DFT (r2SCAN) predicts that Eu2H6Ru (Fm-3m, #225) has a net spin moment of 1.56 μB/atom. r²SCAN+rVV10 predicts that Bi2Sb2Te3 (R-3m, #166) has a net spin moment of 0.00 μB/atom. r²SCAN+D4 gives Au2Bi (Fd-3m) a net spin moment of 0.00 μB/atom. DFT (r2SCAN) gives Fe5Ir (Cmmm, #65) a net spin moment of 2.44 μB/atom. WC predicts that L12 PtNi3 (Pm-3m) (-1% biaxial strain in the (111) plane) (remark: doubtful) has a net spin moment of 0.57 μB/atom. As measured, unstrained PtNi3 (Cu3Au type (L1_2), ordered, Pm-3m) has a saturation moment per atom of 0.38 μB (annealed, ordered; extrapolated to 0 K). EV93 predicts that an ultrathin sheet of I6Mg2V (C2/m, #12) (2L) has a net spin moment of 0.33 μB/atom. rev-vdW-DF2 predicts that Cl6MnRu (C2/m, #12) (in the unit cell of MnRuBr6) has a net spin moment of 0.78 μB/atom. PBEsol+SOC gives the (100) BiNPr2 surface (P4/nmm, #129) (film thickness 4.6 Å) a net spin moment of 0.98 μB/atom. DFT (PBEsol) predicts that Br6CsRuTl (I-4m2, #119) has a net spin moment of 0.22 μB/atom. DFT (r2SCAN) predicts that Cl3Gd2N (Pbcn, #60) has a net spin moment of 0.00 μB/atom. DFT (r2SCAN) predicts that Al6OZr10 (P-31m, #162) has a net spin moment of 0.00 μB/atom. DFT (r2SCAN) predicts that B6Co7U4 (Im-3m, #229) has a net spin moment of 0.43 μB/atom. DFT (r2SCAN) predicts that CuZnAl2GeAs3S2 (C222) has a net spin moment of 0.00 μB/atom. HSEsol predicts that CuGe2NaTe3 (P63mc, #186) has a net spin moment of 0.00 μB/atom. r²SCAN+rVV10 predicts that C30H28CuN8O6S2 (P-1, #2) has a net spin moment of 0.01 μB/atom. r²SCAN+rVV10 predicts that Cl7Hf3Te (Cm, #8) has a net spin moment of 0.00 μB/atom. DFT (r2SCAN) predicts that FeRuSiTi (F-43m, #216) has a net spin moment of 0.00 μB/atom. DFT (r2SCAN) gives Ba3Cu2Ga (P21/m, #11) a net spin moment of 0.00 μB/atom. DFT (r2SCAN) predicts that copper germanium selenide (Cu2GeSe3) (Cc, #9) has a net spin moment of 0.00 μB/atom. DFT (r2SCAN) predicts that Bi2SrTe4 (Pnma, #62) has a net spin moment of 0.00 μB/atom. DFT (r2SCAN) gives MgSiTe4Tl2 (I-42m, #121) a net spin moment of 0.00 μB/atom. r²SCAN+U gives BaFe2O4 (Cmc21) a net spin moment of 0.00 μB/atom. DFT (r2SCAN) predicts that ZrTi2Fe2Rh3Sn3 (Imm2) has a net spin moment of 0.00 μB/atom. r²SCAN+rVV10 gives F8Ge2Ti (P21/c, #14) a net spin moment of 0.00 μB/atom. r²SCAN+U predicts that Cr3NiO12Y4 (P-1, #2) has a net spin moment of 0.20 μB/atom. r²SCAN+rVV10 predicts that Cd8Hg7MoS8Se8 (P1, #1) has a net spin moment of 0.00 μB/atom. optB88-vdW+SOC gives B2FeRe (Amm2, #38) a net spin moment of 0.38 μB/atom. DFT (r2SCAN) gives Ba4CeO12Rh3 (C2/m, #12) a net spin moment of 0.05 μB/atom. DFT (r2SCAN) predicts that Lu4MnS7 (Cm) has a net spin moment of 0.00 μB/atom. DFT (r2SCAN) predicts that β-dicalcium silicate (P21/c, #14) has a net spin moment of 0.00 μB/atom. vdW-DF2 predicts that AlCuMnPt (F-43m, #216) (↑↑↓↓) has a net spin moment of 0.00 μB/atom. r²SCAN+rVV10 predicts that copper selenite (CuSeO3) (P-1, #2) has a net spin moment of 0.00 μB/atom. Experiment gives CuSeO3 (Pnma) a saturation moment per atom of 0.16 μB (powder, SQUID magnetometry in 1 T).